| compound | symmetry | system | functional | calculated VBM–CBM gap [eV] | experiment |
|---|---|---|---|---|---|
| trigonal TlGaMo$_{2}$O$_{8}$ | P$\bar{3}$m1 | - | HSE | 5.3 | - |
| triclinic C$_{10}$H$_{8}$Br$_{2}$Cl$_{2}$Bi$_{2}$Pt | P$\bar{1}$ | - | HSE06+D3(BJ) | 0.5 | - |
| monoclinic Cs$_{2}$(O$_{2}$)Br | C2/m | - | HSE | 2.7 | - |
| Hg2UF6 | P-31m | - | HSE | 0.0 | - |
| rhombohedral KLi$_{4}$Mg$_{2}$Bi$_{2}$Sb | R3m | - | HSE06+D3 | 1.4 | - |
| monoclinic CsAlSe$_{2}$ | C2/c | (001) slab, 5.5 Å film | HSE | 3.5 | - |
| YbPO4 | I41/a | - | r²SCAN | 0.6 | - |
| orthorhombic ordered Zr$_{0.5}$Ti$_{0.5}$Co | Cmcm | - | r²SCAN | 0.0 | - |
| monoclinic ordered Na$_{0.5}$Li$_{0.5}$SnN | Cm | - | r2SCAN+rVV10 | 1.4 | - |
| ScTi4Zn5 | P4/mmm | - | r²SCAN | 0.0 | - |
| cubic dicesium hexachloroplutonate | Fm$\bar{3}$m | - | HSE | 3.1 | - |
| tetragonal V$_{4}$W$_{3}$ | I4/mmm | (001) slab, 10.6 Å film | HSE | 0.0 | - |
| monoclinic Gd2O3 | C2/m | - | HSE | 5.3 | optical gap = 5.1 eV (roughly, at an unstated temperature, by electron energy-loss spectroscopy, on a thinned polycrystal) |
| Cu2ZnSnS4 | C2 | - | HSE | 1.4 | - |
| triclinic C$_{10}$H$_{11}$FeN$_{4}$O$_{3}$S | P$\bar{1}$ | - | r2SCAN+rVV10 | 2.1 | - |
| tetragonal ordered AgIn$_{0.5}$Al$_{0.5}$Te$_{2}$ | I$\bar{4}$ | - | HSE | 1.5 | - |
| Cu2HgGa2S5 | Cm | - | HSE | 1.2 | - |
| orthorhombic Zr$_{2}$CdN | Cmcm | - | HISS | 0.0 | - |
| orthorhombic NiCuZn | Imm2 | - | r²SCAN | 0.0 | - |
| monoclinic SrNb$_{2}$Se$_{6}$ | C2/m | - | HSEsol | 1.1 | - |
| monoclinic CaPb$_{2}$WO$_{6}$ | C2/m | - | OFR2 | 2.0 | - |
| Rb3LaNp2O9 | P-3m1 | - | HSE | 3.7 | - |
| monoclinic Na$_{5}$GeP$_{3}$ | P2$_{1}$/c | - | HSE | 1.8 | - |
| tetragonal Nb$_{8}$Zn | I4/mmm | - | r²SCAN | 0.0 | - |